{"compound": "2H-PbI2", "space_group": "P-3m1", "method": "r²SCAN+rVV10", "formation energy relative to the convex hull [meV/atom]": 0.0, "crystal binding energy relative to isolated atoms [eV atom⁻¹]": 2.74, "density [g/cm³]": 6.03, "formation energy with SOC [eV atom⁻¹]": -0.645, "expt.": "cohesive energy = 2.02 eV per atom (heats of formation), density = 6.16 g/cm³ (2H), formation enthalpy = -175.5 kJ/mol, or -0.6063 eV/atom (standard enthalpy quoted from a thermochemical table)"}
{"compound": "ClCsF₆", "space_group": "R3̄m, no. 166", "method": "r2SCAN", "formation energy relative to the convex hull [meV/atom]": 0.0, "crystal binding energy relative to isolated atoms [eV atom⁻¹]": 2.20, "density [g/cm³]": 3.27}
{"compound": "FIK₂", "space_group": "P4/nmm, no. 129", "method": "r²SCAN+rVV10", "formation energy relative to the convex hull [meV/atom]": 3, "crystal binding energy relative to isolated atoms [eV atom⁻¹]": 3.37, "density [g/cm³]": 3.09, "formation energy with SOC [eV atom⁻¹]": -2.320}
{"compound": "IrO₁₂Sr₄Ti₃", "space_group": "P4/m, no. 83", "method": "r2SCAN", "formation energy relative to the convex hull [meV/atom]": 0.0, "crystal binding energy relative to isolated atoms [eV atom⁻¹]": 6.18, "density [g/cm³]": 6.09, "formation energy with SOC [eV atom⁻¹]": -3.064}
{"compound": "Br₆MnPd", "space_group": "C2/m, no. 12", "method": "r²SCAN+U+rVV10", "formation energy relative to the convex hull [meV/atom]": 71, "density [g/cm³]": 4.99}
{"compound": "AgAlF₆K", "space_group": "C2, no. 5", "method": "r2SCAN", "formation energy relative to the convex hull [meV/atom]": 51, "crystal binding energy relative to isolated atoms [eV atom⁻¹]": 4.23, "density [g/cm³]": 3.38}
{"compound": "C₉H₃N₃", "space_group": "C2/c, no. 15", "method": "r²SCAN+rVV10", "formation energy relative to the convex hull [meV/atom]": 699, "crystal binding energy relative to isolated atoms [eV atom⁻¹]": 5.47, "density [g/cm³]": 1.33}
{"compound": "AcPu₂Rb₃S₆", "space_group": "C2/m, no. 12", "method": "r²SCAN+rVV10", "formation energy relative to the convex hull [meV/atom]": 8, "crystal binding energy relative to isolated atoms [eV atom⁻¹]": 4.70, "density [g/cm³]": 5.41, "formation energy with SOC [eV atom⁻¹]": -2.007}
{"compound": "AsBa₂SbSn", "space_group": "P2₁/m, no. 11", "method": "r²SCAN+rVV10", "formation energy relative to the convex hull [meV/atom]": 58, "crystal binding energy relative to isolated atoms [eV atom⁻¹]": 3.76, "density [g/cm³]": 5.11, "formation energy with SOC [eV atom⁻¹]": -1.003}
{"compound": "Br₁₄Mn₃Tl₆", "space_group": "P1, no. 1", "method": "r²SCAN+U+rVV10", "formation energy relative to the convex hull [meV/atom]": 64, "density [g/cm³]": 5.70, "formation energy with SOC [eV atom⁻¹]": -0.922}
{"compound": "C₂H₅N₃OS", "space_group": "P2₁/c, no. 14", "method": "r²SCAN+rVV10", "formation energy relative to the convex hull [meV/atom]": 169, "crystal binding energy relative to isolated atoms [eV atom⁻¹]": 4.22, "density [g/cm³]": 1.63}
{"compound": "SrSnI4", "space_group": "C2/m", "method": "r²SCAN+rVV10", "formation energy relative to the convex hull [meV/atom]": 10, "crystal binding energy relative to isolated atoms [eV atom⁻¹]": 3.09, "density [g/cm³]": 4.59, "formation energy with SOC [eV atom⁻¹]": -1.204}
{"compound": "Bi3ScO6", "space_group": "P21/c", "method": "r2SCAN", "formation energy relative to the convex hull [meV/atom]": 72, "crystal binding energy relative to isolated atoms [eV atom⁻¹]": 4.65, "density [g/cm³]": 8.71, "formation energy with SOC [eV atom⁻¹]": -1.718}
{"compound": "NaLiIn2Cl4", "space_group": "P1", "method": "r²SCAN+rVV10", "formation energy relative to the convex hull [meV/atom]": 63, "crystal binding energy relative to isolated atoms [eV atom⁻¹]": 3.17, "density [g/cm³]": 3.24}
{"compound": "Na₄O₉Si₃Sr", "space_group": "R32, no. 155", "method": "r2SCAN", "formation energy relative to the convex hull [meV/atom]": 36, "crystal binding energy relative to isolated atoms [eV atom⁻¹]": 5.42, "density [g/cm³]": 3.08}
{"compound": "C₅H₃Br₂HgI₂N", "space_group": "C2/c, no. 15", "method": "r²SCAN+rVV10", "formation energy relative to the convex hull [meV/atom]": 278, "crystal binding energy relative to isolated atoms [eV atom⁻¹]": 4.08, "density [g/cm³]": 4.12, "formation energy with SOC [eV atom⁻¹]": -0.013}
{"compound": "Cl₃I₄Nb₃S", "space_group": "P3m1, no. 156", "method": "r²SCAN+rVV10", "formation energy relative to the convex hull [meV/atom]": 1, "crystal binding energy relative to isolated atoms [eV atom⁻¹]": 4.17, "density [g/cm³]": 5.03, "formation energy with SOC [eV atom⁻¹]": -1.145}
{"compound": "HgI2", "space_group": "I41/amd", "method": "r²SCAN+rVV10", "formation energy relative to the convex hull [meV/atom]": 0.0, "crystal binding energy relative to isolated atoms [eV atom⁻¹]": 1.54, "density [g/cm³]": 6.25, "formation energy with SOC [eV atom⁻¹]": -0.328, "expt.": "HgI2 (P42/nmc): cohesive energy = 1.31 eV per atom (heats of formation); HgI2 (tetragonal, P42/nmc): formation enthalpy = -105.4 kJ/mol (298 K); HgI2 (α (red, tetragonal), P42/nmc): density = 6.28 g/cm³"}
{"compound": "Bi₂CsK₃O₅", "space_group": "Cm, no. 8", "method": "r2SCAN", "formation energy relative to the convex hull [meV/atom]": 43, "crystal binding energy relative to isolated atoms [eV atom⁻¹]": 3.46, "density [g/cm³]": 4.85, "formation energy with SOC [eV atom⁻¹]": -1.405}
{"compound": "CdCl₄Zn", "space_group": "C2/m, no. 12", "method": "r²SCAN+rVV10", "formation energy relative to the convex hull [meV/atom]": 22, "crystal binding energy relative to isolated atoms [eV atom⁻¹]": 2.78, "density [g/cm³]": 3.87}
{"compound": "Y3BiO7", "space_group": "P-1", "method": "r2SCAN", "formation energy relative to the convex hull [meV/atom]": 0.0, "crystal binding energy relative to isolated atoms [eV atom⁻¹]": 6.14, "density [g/cm³]": 6.41, "formation energy with SOC [eV atom⁻¹]": -2.955}
{"compound": "Co₄(C₂O₄)(PO₄)₂·2H₂O", "space_group": "P2₁/c, no. 14", "method": "r²SCAN+U+rVV10", "formation energy relative to the convex hull [meV/atom]": 36, "density [g/cm³]": 3.57}
{"compound": "F₇GeTa", "space_group": "P2₁, no. 4", "method": "r²SCAN+rVV10", "formation energy relative to the convex hull [meV/atom]": 0.0, "crystal binding energy relative to isolated atoms [eV atom⁻¹]": 5.13, "density [g/cm³]": 5.47, "formation energy with SOC [eV atom⁻¹]": -3.063}
{"compound": "AcBrCl₂", "space_group": "Pm, no. 6", "method": "r²SCAN+rVV10", "formation energy relative to the convex hull [meV/atom]": 2, "crystal binding energy relative to isolated atoms [eV atom⁻¹]": 4.76, "density [g/cm³]": 5.23, "formation energy with SOC [eV atom⁻¹]": -2.764}
{"compound": "orthorhombic RuTe₂", "method": "r2SCAN", "formation energy relative to the convex hull [meV/atom]": 0.0, "crystal binding energy relative to isolated atoms [eV atom⁻¹]": 4.01, "density [g/cm³]": 8.53, "formation energy with SOC [eV atom⁻¹]": -0.387, "expt.": "RuTe2 (Pa-3): formation enthalpy = -121.1 kJ/mol (powder, 298.15 K, Knudsen effusion mass spectrometry at 860-1030 K); RuTe2 (pyrite, Pa-3): density = 9.066 g/cm³"}
{"compound": "AuBaScSe₃", "space_group": "Cmcm, no. 63", "method": "r²SCAN+rVV10", "formation energy relative to the convex hull [meV/atom]": 65, "crystal binding energy relative to isolated atoms [eV atom⁻¹]": 4.66, "density [g/cm³]": 6.83, "formation energy with SOC [eV atom⁻¹]": -1.597}
{"compound": "BaTe₄Y₂", "space_group": "Cmcm, no. 63", "method": "r²SCAN+rVV10", "formation energy relative to the convex hull [meV/atom]": 28, "crystal binding energy relative to isolated atoms [eV atom⁻¹]": 4.81, "density [g/cm³]": 5.53, "formation energy with SOC [eV atom⁻¹]": -1.813}
{"compound": "Cl₄KTlV", "space_group": "I4mm, no. 107", "method": "r²SCAN+U+rVV10", "formation energy relative to the convex hull [meV/atom]": 27, "density [g/cm³]": 3.87, "formation energy with SOC [eV atom⁻¹]": -1.632}
{"compound": "Cl₄TlY", "space_group": "C2/c, no. 15", "method": "r²SCAN+rVV10", "formation energy relative to the convex hull [meV/atom]": 50, "crystal binding energy relative to isolated atoms [eV atom⁻¹]": 4.19, "density [g/cm³]": 3.97, "formation energy with SOC [eV atom⁻¹]": -2.165}
{"compound": "Cl₆CrKLi", "space_group": "C2, no. 5", "method": "r²SCAN+U+rVV10", "formation energy relative to the convex hull [meV/atom]": 116, "density [g/cm³]": 2.26}
{"compound": "Br₃Cl₂HK₆", "space_group": "C2/m, no. 12", "method": "r²SCAN+rVV10", "formation energy relative to the convex hull [meV/atom]": 15, "crystal binding energy relative to isolated atoms [eV atom⁻¹]": 3.03, "density [g/cm³]": 2.40}
{"compound": "AgPuCl4", "space_group": "C2/m", "method": "r²SCAN+rVV10", "formation energy relative to the convex hull [meV/atom]": 86, "crystal binding energy relative to isolated atoms [eV atom⁻¹]": 3.83, "density [g/cm³]": 5.08, "formation energy with SOC [eV atom⁻¹]": -1.794}